DFT results

Formula  Symmetry  System  Functional  Remark  Result  measured
TlBiHgTe3  Cmcm, #63  -  r²SCAN+rVV10  -  ΔEf -0.26 eV/atom  -
TlLa2Cl7  R3, #146  -  HSE06 hybrid DFT  -  calculated minimum direct energy gap 5.85 eV; mass density 3.51 g cm⁻³  -
β-H2CdO2  -  2D sheet, N = 4 layers  PBE+D3(BJ)  -  energy of cleavage 0.55 J/m^2  -
GaTeCl  Pca21  -  an independent-particle absorption spectrum (r²SCAN+D4, shifted to HSE06's gap)  by direct transitions alone, 0.14 eV above the indirect gap  absorption onset (α = 1 μm⁻¹) 3.49 eV  -
Ta4SiTe4  P4/mcc, #124  -  r²SCAN+rVV10  -  mass density 7.87 g cm⁻³; energy relative to competing phases 19 meV/atom; cohesive energy 5.91 eV/atom; density of states at the Fermi energy 0.12 per eV per atom  -
LuFe2SiC  Cmcm, #63  -  r2SCAN meta-GGA  -  maximum local magnetic moment 1.73 μB; saturation magnetisation μ_0M_s 0.00 T; magnitude of the spin polarisation P at the Fermi energy 0.0 %; ferromagnetic stabilization energy relative to the lowest competing magnetic order -100 meV per magnetic atom  -
graphite (C)  P63/mmc  -0.5% biaxial strain in the (0001) plane  rev-vdW-DF2  -  C44 2.40 GPa; E(ε) − E(0) 2.033 meV/atom; mean in-plane normal stress in the tension-positive convention -6.421 GPa; polycrystalline Poisson's ratio ν (Hill average) 0.218  unstrained C (graphite, P63/mmc): C44 = 4 GPa (velocity of sound), Poisson's ratio = 0.31 (polycrystal, 298 K, isotropic graphite, extrapolated to zero porosity)
tetradymite-type Sb2Te2Se  R-3m, #166  -  HSE06 hybrid DFT  -  calculated minimum direct energy gap 0.39 eV  band gap = 0.34 eV (296 K, optical transmission)